Calculated properties

Formula; Method; Remark; Heat-capacity-weighted average of the mode Grüneisen parameters at 300 K; observed
rock-salt PbSe; DFT-LDA; doubtful; 2.090; Grüneisen parameter 2 (powder, 298 K, thermodynamic)